Computed values

Formula  Space group  Case  observed  Theory  Mean atomic volume [Å3/atom]
Ba3Bi0.5Sb0.5N  #194  randomly substituted solid solution  -  r2SCAN+rVV10  33.0
rhombohedral GePTe3  #148  -  -  optB88-vdW  30.0
rhombohedral MnIn31As31Se  #160  -  -  r2SCAN+rVV10  28.0
grossular (Ca3Al2Si3O12)  -  -  volume 10.44 Å³/atom (diffraction)  r2SCAN  10.4
tetragonal Ti4NbCo5  #123  at a pressure of 8 GPa  -  MACE-MPA-0 (machine-learned potential)  12.9
tetragonal SrB2C2  #127  -  -  r2SCAN  11.9
C7H7NO2Te4  P21/c  -  -  HSE06+D3  14.9
tetragonal TiIrPt2  #123  -  -  PET-OMat-S (machine-learned potential)  15.0
orthorhombic La3Rh4Zn4  #71  -  -  r2SCAN  19.5
tetragonal MgCdGe2P4  #82  -  -  r2SCAN  22.2
BaCrF6  R-3m  at 4 GPa  BaCrF6 (R-3m) at ambient pressure: volume 13.83 Å³/atom (diffraction)  CHGNet 0.3.0 (machine-learned potential)  13.8
tetragonal Lu2PdAg  #123  -  -  rev-vdW-DF2  21.0
tetragonal NaIrIn5  #123  -  -  r2SCAN  23.0
rhombohedral NaSr3TaO6  #167  -  -  r2SCAN  14.6
tetragonal VIr2Zn  #123  -1% equibiaxial strain in (001)  -  HSE06  13.6
monoclinic SrZnGe2O6  #15  -  -  r2SCAN  14.4